Simulation summary

Task: estimate the LDA result for Co2Fe3 [C2/m, monoclinic] (ε_biax = +2.4% in the (001) plane, all other strains zero).
Answer: net magnetic moment 2.4 μB/atom

Q: What does r²SCAN give for tetragonal Tm2Ge2O7?
A: The electron mass (in the ab plane) is 0.48 m_e and the electron mass (along c) is 0.38 m_e.

In experiments on CsAu (Pm-3m), the volume is 38.71 Å³/atom (diffraction).
Task: estimate the revPBE+D3 result for CsCl-type CsAu [Pm-3m].
Answer: volume 39 Å³/atom

Task: estimate the r²SCAN result for NbSb3O8 [Pc, monoclinic].
Answer: rms displacement at 298 K (O, a) 0.093 Å, rms displacement at 298 K (O, b) 0.081 Å and rms displacement at 298 K (O, c) 0.087 Å